DFT results

| Formula | Symmetry | System | Method | Result | experimental value |
|---|---|---|---|---|---|
| TaW₂Mo | Pm | - | PBEsol+DMFT | electronic specific heat coefficient 3.312 mJ/(mol K²) | - |
| La3RuPd2 | Cmmm | - | r2SCAN | energy above the convex hull 69 meV/atom; cohesive energy (E_coh) 4.96 eV atom⁻¹; density of states at the Fermi energy 0.58 per eV per atom; γ_band 8.22 mJ/(mol K²); crystallographic density D_x 8.48 g cm⁻³ | - |
| Zr₃Ni₂PtAl₃ | P6̄2m | - | r2SCAN | energy above the convex hull 26 meV/atom; cohesive energy (E_coh) 5.56 eV atom⁻¹; density of states at the Fermi energy 0.77 per eV per atom; γ_band 16.38 mJ/(mol K²); crystallographic density D_x 7.45 g cm⁻³; ΔE_f with SOC -0.805 eV atom⁻¹ | - |
| CuNi₃V₄Te₈ | Pm | double counting: fixed, bands: pbesol, kelvin: 600 | PBEsol+DMFT at 600 K with a fixed double counting | share of the density of states projected onto magnetic ions at the poorer gap edge in dynamical mean-field theory (0 if there is no gap or a wide band sets it) 0.00 %; electronic heat capacity coefficient by DMFT 59 mJ/(mol K²) | - |
| Sr₂Zn₃In₅ | Ibam | - | r2SCAN | energy above the convex hull 23 meV/atom; cohesive energy (E_coh) 2.40 eV atom⁻¹; density of states at the Fermi energy 0.32 per eV per atom; γ_band 7.4 mJ/(mol K²); crystallographic density D_x 6.32 g cm⁻³ | - |
| NbAu2 | P6/mmm | - | PBEsol+DMFT | electronic specific heat coefficient 2.385 mJ/(mol K²) | - |
| ZrMoN | P4/nmm | -0.5% uniaxial strain along [110] | PBEsol+DMFT | electronic specific heat coefficient 2.988 mJ/(mol K²) | - |
| SrFeAsO | Imm2 | - | PET-OMat, harmonic, at constant volume, on a structure that the potential relaxed and DFT didn't | harmonic heat capacity at 298 K by a learned potential 90.0 J/(mol K) | - |
| Ta₈CN₇ | Fm3̄m | - | r2SCAN | energy above the convex hull 325 meV/atom; cohesive energy (E_coh) 7.50 eV atom⁻¹; density of states at the Fermi energy 0.40 per eV per atom; γ_band 15.0 mJ/(mol K²); crystallographic density D_x 15.09 g cm⁻³; ΔE_f with SOC -0.939 eV atom⁻¹ | - |
| Bi₃Te₂S₂ | C2/m | - | r2SCAN+rVV10 | energy above the convex hull 146 meV/atom; cohesive energy (E_coh) 2.89 eV atom⁻¹; density of states at the Fermi energy 0.44 per eV per atom; γ_band 7.21 mJ/(mol K²); crystallographic density D_x 6.99 g cm⁻³; ΔE_f with SOC -0.141 eV atom⁻¹ | - |
| GeSbTe₃ | R3m | - | r2SCAN+rVV10 | energy above the convex hull 44 meV/atom; cohesive energy (E_coh) 2.94 eV atom⁻¹; density of states at the Fermi energy 0.52 per eV per atom; γ_band 6.10 mJ/(mol K²); crystallographic density D_x 6.37 g cm⁻³; ΔE_f with SOC -0.059 eV atom⁻¹ | - |
| TaCoAl | P6̄2m | - | PBEsol+DMFT | electronic specific heat coefficient 3.582 mJ/(mol K²) | - |
| Bi₃Al₅S₁₂ | Ia3̄d | - | r2SCAN | heat capacity at constant volume (50 K) 110 J/(mol K); heat capacity at constant volume (100 K) 244 J/(mol K); heat capacity at constant volume (200 K) 388 J/(mol K); heat capacity at constant volume (298 K) 442 J/(mol K); heat capacity at constant volume (600 K) 484 J/(mol K); heat capacity at constant volume (1000 K) 494 J/(mol K) | - |
| Be5Ti | P6/mmm | on the lattice of Be5Hf | PBEsol+DMFT | electronic specific heat coefficient 6.684 mJ/(mol K²) | - |
| GaAlP2 | P21/m | - | PBEsol | lowest zone-centre optic mode frequency (negative when imaginary) 65.68 cm⁻¹; direction-averaged CLTE at 300 K 4.638 ppm/°C; average Grüneisen parameter at 300 K 0.629; heat capacity at 300 K under constant pressure 85.48 J/(mol K); 298.15 K entropy 96.36 J/(mol K) | - |
| Pd₄Pt₃Zn₂ | C2/m | - | r2SCAN | energy above the convex hull 23 meV/atom; cohesive energy (E_coh) 4.36 eV atom⁻¹; density of states at the Fermi energy 0.86 per eV per atom; γ_band 18.27 mJ/(mol K²); crystallographic density D_x 14.37 g cm⁻³; ΔE_f with SOC -0.311 eV atom⁻¹ | - |
| Au₂SnP₂ | Cmcm | - | r2SCAN | energy above the convex hull 16 meV/atom; cohesive energy (E_coh) 3.51 eV atom⁻¹; density of states at the Fermi energy 0.34 per eV per atom; γ_band 4.00 mJ/(mol K²); crystallographic density D_x 9.25 g cm⁻³; ΔE_f with SOC -0.140 eV atom⁻¹ | - |
| hcp Ca | P6₃/mmc | - | LDA | 298.15 K entropy 41.99 J/(mol K) | Ca (Fm-3m): standard entropy = 41.6 J/(mol K) (298.15 K, evaluated compilation) |
| LaY₂TiO | P4/mmm | on the lattice of LaY2ZrO | PBEsol+DMFT | electronic specific heat coefficient 19.925 mJ/(mol K²) | - |
| NiPS | P21/c | - | r2SCAN | energy above the convex hull 92 meV/atom; cohesive energy (E_coh) 4.03 eV atom⁻¹; density of states at the Fermi energy 0.46 per eV per atom; γ_band 3.24 mJ/(mol K²); crystallographic density D_x 4.25 g cm⁻³ | - |
| BaRhIn₄ | Cmcm | - | r2SCAN | energy above the convex hull 50 meV/atom; cohesive energy (E_coh) 3.35 eV atom⁻¹; density of states at the Fermi energy 0.46 per eV per atom; γ_band 6.54 mJ/(mol K²); crystallographic density D_x 7.52 g cm⁻³ | - |
| RbVOI₄ | C2/m | - | PBEsol+DMFT | electronic specific heat coefficient 19.446 mJ/(mol K²) | - |
| Ba4Zr3O10 | I4/mmm | - | r2SCAN | heat capacity at constant volume (50 K) 90 J/(mol K); heat capacity at constant volume (100 K) 196 J/(mol K); heat capacity at constant volume (200 K) 309 J/(mol K); heat capacity at constant volume (298 K) 359 J/(mol K); heat capacity at constant volume (600 K) 405 J/(mol K); heat capacity at constant volume (1000 K) 416 J/(mol K) | - |
| TlIn2F7 | C2/m | - | r2SCAN+rVV10, harmonic | band-edge frequency ratio f_upper/f_lower of the first phononic bandgap calculated with r2SCAN (1 if no gap exists) 1; zero-point energy (r2SCAN) 44.0 meV/atom; S_vib(298 K, r2SCAN) 302 J/(mol K) | - |
| ZrTi5Sn2O | Cm | - | PBEsol+DMFT | electronic specific heat coefficient 27.396 mJ/(mol K²) | - |
| MnCoAs | P6̄2m | - | r2SCAN | energy above the convex hull 50 meV/atom; cohesive energy (E_coh) 3.89 eV atom⁻¹; density of states at the Fermi energy 0.47 per eV per atom; γ_band 3.36 mJ/(mol K²); crystallographic density D_x 7.95 g cm⁻³ | - |
| Sc3Zr2Zn3 | Immm | - | r2SCAN | energy above the convex hull 35 meV/atom; cohesive energy (E_coh) 3.76 eV atom⁻¹; density of states at the Fermi energy 0.67 per eV per atom; γ_band 12.56 mJ/(mol K²); crystallographic density D_x 5.38 g cm⁻³ | - |
| ThCoAs | P3̄m1 | - | r2SCAN | energy above the convex hull 156 meV/atom; cohesive energy (E_coh) 5.42 eV atom⁻¹; density of states at the Fermi energy 0.62 per eV per atom; γ_band 4.35 mJ/(mol K²); crystallographic density D_x 10.44 g cm⁻³; ΔE_f with SOC -0.918 eV atom⁻¹ | - |
| NH4ZnBP2O8 | P-1 | - | r2SCAN | vibrational entropy S_vib at T = 50 K 17 J/(mol K); vibrational entropy S_vib at T = 100 K 58 J/(mol K); vibrational entropy S_vib at T = 200 K 143 J/(mol K); vibrational entropy S_vib at T = 298 K 221 J/(mol K); vibrational entropy S_vib at T = 600 K 408 J/(mol K); vibrational entropy S_vib at T = 1000 K 581 J/(mol K) | - |
| Cu2ZnSiSe4 | Pmn21 | - | r2SCAN | heat capacity at constant volume (50 K) 64.0 J/(mol K); heat capacity at constant volume (100 K) 125.6 J/(mol K); heat capacity at constant volume (200 K) 171.2 J/(mol K); heat capacity at constant volume (298 K) 185.6 J/(mol K); heat capacity at constant volume (600 K) 196.0 J/(mol K); heat capacity at constant volume (1000 K) 198.4 J/(mol K) | - |
| Sr₂Ni₃ | Cmce | (1 1 0) face, 4.5 Å film | PBEsol+DMFT | electronic specific heat coefficient 40.170 mJ/(mol K²) | - |
| Na3In2Hf4N8F | P-3m1 | - | r2SCAN, harmonic | band-edge frequency ratio f_upper/f_lower of the first phononic bandgap calculated with r2SCAN (1 if no gap exists) 1; zero-point energy (r2SCAN) 58.4 meV/atom; S_vib(298 K, r2SCAN) 396 J/(mol K) | - |